Bromine
First ionization potential: 1140 kJ/mol

Krypton
First ionization potential: 1351 kJ/mol

Rubidium
First ionization potential: 403 kJ/mol

Strontium
First ionization potential: 549 kJ/mol

Yttrium
First ionization potential: 600 kJ/mol

Zirconium
First ionization potential: 640 kJ/mol

Niobium
First ionization potential: 652 kJ/mol

Molybdenum
First ionization potential: 684 kJ/mol

Technetium
First ionization potential: 687 kJ/mol

Ruthenium
First ionization potential: 710 kJ/mol